First-principles data

| compound | symmetry | method | result | experiment |
|---|---|---|---|---|
| tetragonal LaVO4 | #125 | r²SCAN | rigidity modulus 54.1 GPa; E 143 GPa; Poisson ratio (ν) 0.32; ρ 5.25 g/cm³; hydrostatic bulk modulus 130 GPa; universal anisotropy index A^U 0.29 | LaVO4 (P21/c): bulk modulus = 106 GPa (equation of state) |
| cubic CsAgGe2Cl6 | #205 | r²SCAN | rigidity modulus 4 GPa; E 10 GPa | - |
| Ba13Sn8Si6As22 | I-42m | r2SCAN+rVV10 | rigidity modulus 18.9 GPa; E 48.7 GPa; Poisson ratio (ν) 0.29; ρ 5.29 g/cm³; hydrostatic bulk modulus 37.3 GPa; universal anisotropy index A^U 1.0 | - |
| orthorhombic Pt2RhAl | #69 | r²SCAN | rigidity modulus 64.2 GPa; E 177 GPa; Poisson ratio (ν) 0.38; ρ 15 g/cm³; hydrostatic bulk modulus 237 GPa; universal anisotropy index A^U 1.7 | - |
| monoclinic C2H7N4O5PZn | #14 | r2SCAN+rVV10 | rigidity modulus 16.0 GPa; E 42.0 GPa; Poisson ratio (ν) 0.32; ρ 2.51 g/cm³; hydrostatic bulk modulus 36.7 GPa; universal anisotropy index A^U 1.1 | - |
| orthorhombic Ba4MnRuO8 | #65 | r2SCAN+U | rigidity modulus 33.9 GPa; E 92.0 GPa; Poisson ratio (ν) 0.36; ρ 6.40 g/cm³; hydrostatic bulk modulus 106 GPa; universal anisotropy index A^U 4.2 | - |
| orthorhombic CaAg2Sn | #59 | r²SCAN | rigidity modulus 17.6 GPa; E 45.8 GPa; Poisson ratio (ν) 0.30; ρ 6.85 g/cm³; hydrostatic bulk modulus 29.0 GPa; universal anisotropy index A^U 4.9 | - |
| Mg2FeWO6 | P21/c | r2SCAN+U | rigidity modulus 71.5 GPa; E 184 GPa; Poisson ratio (ν) 0.29; ρ 6.05 g/cm³; hydrostatic bulk modulus 139 GPa; universal anisotropy index A^U 0.40 | - |
| trigonal Cs2TeO3 | #150 | r2SCAN+rVV10 | rigidity modulus 8.2 GPa; E 22.0 GPa; Poisson ratio (ν) 0.35; ρ 4.76 g/cm³; hydrostatic bulk modulus 23.8 GPa; universal anisotropy index A^U 0.93 | - |
| monoclinic Zr7As4 | #12 | r²SCAN | rigidity modulus 61.0 GPa; E 159 GPa; Poisson ratio (ν) 0.30; ρ 7.08 g/cm³; hydrostatic bulk modulus 133 GPa; universal anisotropy index A^U 0.87 | - |
| hexagonal ZrIrIn | #189 | r²SCAN | rigidity modulus 60.3 GPa; E 161 GPa; Poisson ratio (ν) 0.33; ρ 11.7 g/cm³; hydrostatic bulk modulus 156 GPa; universal anisotropy index A^U 0.57 | - |
| tetragonal Mg2Ir5SiB2 | #127 | r²SCAN | rigidity modulus 127 GPa; E 328 GPa | - |
| Ba2C3 | C2/m | r²SCAN | rigidity modulus 14 GPa; E 37 GPa | - |
| orthorhombic Ca3RhCu | #59 | r²SCAN | rigidity modulus 15.0 GPa; E 39.5 GPa; Poisson ratio (ν) 0.31; ρ 3.78 g/cm³; hydrostatic bulk modulus 32.1 GPa; universal anisotropy index A^U 3.2 | - |
| tetragonal Sc3Rh5B2 | #127 | r²SCAN | rigidity modulus 92.5 GPa; E 239 GPa; Poisson ratio (ν) 0.29; ρ 8.08 g/cm³; hydrostatic bulk modulus 189 GPa; universal anisotropy index A^U 0.03 | - |
| tetragonal Sc2VO4(AsO4) | #119 | r²SCAN | rigidity modulus 63.9 GPa; E 170 GPa; Poisson ratio (ν) 0.33; ρ 4.09 g/cm³; hydrostatic bulk modulus 161 GPa; universal anisotropy index A^U 0.85 | - |
| Ba3BiSn2O9 | P-3m1 | r²SCAN | rigidity modulus 87.0 GPa; E 217 GPa; Poisson ratio (ν) 0.25; ρ 7.41 g/cm³; hydrostatic bulk modulus 143 GPa; universal anisotropy index A^U 0.04 | - |
| cubic MgBe3 | #221 | PBEsol | rigidity modulus 49 GPa; E 123 GPa | - |
| orthorhombic ScHf3Ru4 | #47 | r²SCAN | rigidity modulus 101 GPa; E 260 GPa; Poisson ratio (ν) 0.28; ρ 12.2 g/cm³; hydrostatic bulk modulus 197 GPa; universal anisotropy index A^U 0.35 | - |
| monoclinic Zr9N11 | #10 | r²SCAN | rigidity modulus 103 GPa; E 254 GPa | - |
| monoclinic Ge3Se4 | #12 | r²SCAN | rigidity modulus 24 GPa; E 62 GPa | - |
| monoclinic BiB3O6 | #5 | r2SCAN+rVV10 | rigidity modulus 38 GPa; E 92 GPa | - |
| tetragonal spinel MnV2O4 | #88 | r2SCAN+U | rigidity modulus 59.2 GPa; E 160 GPa; Poisson ratio (ν) 0.35; ρ 4.72 g/cm³; hydrostatic bulk modulus 174 GPa; universal anisotropy index A^U 0.47 | MnV2O4 (cubic spinel, Fd-3m): density = 4.76 g/cm³ (pycnometry) |
| orthorhombic ZrPd6Au5 | #65 | r²SCAN | rigidity modulus 48.7 GPa; E 133 GPa; Poisson ratio (ν) 0.37; ρ 14.5 g/cm³; hydrostatic bulk modulus 169 GPa; universal anisotropy index A^U 1.0 | - |
| monoclinic K4Pr2Se3S4 | #3 | r2SCAN+rVV10 | rigidity modulus 20 GPa; E 50 GPa | - |
| tetragonal MgSi5P2 | #115 | r²SCAN | rigidity modulus 49 GPa; E 124 GPa | - |
| hexagonal BaSr5 | #189 | r²SCAN | rigidity modulus 7.6 GPa; E 18.6 GPa; Poisson ratio (ν) 0.23; ρ 2.75 g/cm³; hydrostatic bulk modulus 11.4 GPa; universal anisotropy index A^U 0.36 | - |
| rhombohedral Sr2Mg15Zn2 | #166 | r²SCAN | rigidity modulus 21.5 GPa; E 53.5 GPa; Poisson ratio (ν) 0.25; ρ 2.38 g/cm³; hydrostatic bulk modulus 35.0 GPa; universal anisotropy index A^U 0.24 | - |
| tetragonal Nb5Pd2 | #139 | r²SCAN | rigidity modulus 42.5 GPa; E 118 GPa; Poisson ratio (ν) 0.39; ρ 9.37 g/cm³; hydrostatic bulk modulus 186 GPa; universal anisotropy index A^U 0.45 | - |
| monoclinic Sr23PtNb4O32 | #8 | r²SCAN | rigidity modulus 51 GPa; E 128 GPa | - |
| La2Nb2N3 | C2/m | r²SCAN | rigidity modulus 77.6 GPa; E 196 GPa; Poisson ratio (ν) 0.26; ρ 7.29 g/cm³; hydrostatic bulk modulus 136 GPa; universal anisotropy index A^U 0.24 | - |
| Ca2Cu4SbAs3 | P-4m2 | r²SCAN | rigidity modulus 33.9 GPa; E 89.4 GPa; Poisson ratio (ν) 0.32; ρ 6.09 g/cm³; hydrostatic bulk modulus 82.9 GPa; universal anisotropy index A^U 0.10 | - |